compound, space group, system, observed, theory, result
(NH4)2Te, Fm-3m, -, -, r²SCAN+D4, formation energy -0.3 eV per atom
CsNbB2O6, Pmn21, -, -, DFT (r2SCAN), density 3.86 g/cm³; energy above competing phases -12 meV/atom; cohesive energy 6.37 eV/atom
BaCrO3, P6_3/mmc, "double counting: following, kelvin: 600", -, PBEsol+DMFT at 600 K, "magnetic ions' share of the states at the poorer edge of the gap by DMFT, taken as 0 if there is no gap or a wide band sets it 0.0 %"
1T-PdTe2, -, -, "volume 23.90 Å³/atom (113 K, diffraction)", WC, volume 25 Å³ per atom